Calculated properties

NdTe3 (space group Cmcm) | r2SCAN+rVV10 | density: 6.95 g/cc | decomposition energy ΔEd (compound minus competing phases): -19 meV/atom | N(EF): 0.20 per eV per atom
monoclinic iron(III) phosphate (space group P21/c, no. 14) | r2SCAN+U | volume: 13.8 A^3/atom; vs observed: volume = 13.69 Å³/atom (295 K, diffraction)
double perovskite strontium magnesium molybdenum oxide (space group I4/m, no. 87) | r2SCAN meta-GGA | volume: 12.3 A^3/atom; vs observed: Sr2MgMoO6 (P-1): volume = 12.27 Å³/atom (diffraction)
triclinic Tl2I4O3 (space group P-1, no. 2) | r2SCAN+rVV10 | density: 6.26 g/cc | decomposition energy ΔEd (compound minus competing phases): 60 meV/atom | cohesive energy (E_coh): 2.56 eV per atom
rutile stannic oxide (space group P42/mnm, no. 136), (001) biaxial strain, ε = -2% | DFT (PBEsol) | Hill shear modulus: 88.81 GPa | VRH Young's modulus: 234.7 GPa | C11: 257.0 GPa | C12: 199.9 GPa | C13: 167.1 GPa; vs observed: unstrained SnO2 (P42/mnm): Young's modulus = 263 GPa (298 K), C12 = 177 GPa (single crystal, ultrasonic pulse superposition), C13 = 156 GPa (single crystal, ultrasonic pulse superposition); unstrained SnO2 (cassiterite (rutile structure), P42/mnm): C11 = 261.7 GPa (298 K); unstrained SnO2 (rutile, P42/mnm): shear modulus = 101.8 GPa
NdRh3B2 (space group P6/mmm) | r2SCAN+rVV10 | density: 9.86 g/cc | decomposition energy ΔEd (compound minus competing phases): 3 meV/atom | N(EF): 0.45 per eV per atom
orthorhombic SnIF (space group Pnma, no. 62) | HSE06 hybrid DFT | calculated bandgap: 2.58 eV
orthorhombic Sr2InN(001) slab (space group Pmma, no. 51) | r2SCAN+rVV10 | γ_surf: 0.51 J m-2
hexagonal diamond elemental silicon | B3PW91 | calculated direct gap Eg,dir: 2.261 eV; vs observed: Si (phase not stated): smallest direct gap = 3.4 eV (4 K)
GeC (space group R-3m), on the lattice of SiC | PET-OMAD-S (machine-learned potential) | softest optical mode frequency at q = 0 (negative if unstable): 125.3 cm^-1
triclinic Li2Ho3F11 (space group P1, no. 1) | r2SCAN meta-GGA (remark: 4f moments left out) | magnetic moment: 0.00 Bohr magnetons per atom
tetragonal KMn2P2 (space group I4/mmm, no. 139) | HSE06 hybrid DFT | density: 3.25 g/cc
beta-gallium monosulfide (space group P63/mmc, no. 194), 2D slab, 3-layer | PET-OMat-S+D3(BJ) (machine-learned potential) | cleaving energy: 0.30 J m-2
KMg2In4 (space group P4/mmm) | r2SCAN meta-GGA | enthalpy of formation: -0.14 eV per atom
V3(BO3)2 (space group Pnnm) | r2SCAN meta-GGA | density: 4.16 g/cc | decomposition energy ΔEd (compound minus competing phases): 92 meV/atom | cohesive energy (E_coh): 6.35 eV per atom
trigonal LiBe4 (space group P-3m1, no. 164) | r2SCAN meta-GGA | volume: 8.9 A^3/atom